First-principles data

In the lab, CuAsS (Pnma) shows a formation enthalpy of -64.3 kJ/mol (at 298 K, by electromotive force measurements). We ran DFT-r2SCAN on lautite (CuAsS) and found that its ΔE_f is -0.3 eV atom⁻¹.

When Ca2YP (No. 72) is calculated with DFT-r2SCAN, the ΔE_f is -0.8 eV atom⁻¹.